In the gas phase, barium has a first electron affinity of 0.14 eV as a free atom. What is the first electron affinity of lanthanum? It is 0.56 eV. What is the first electron affinity of cerium? It is 0.60 eV. Praseodymium has a first electron affinity of 0.11 eV. The first electron affinity of neodymium is 0.097 eV. The element europium has a first electron affinity of 0.12 eV.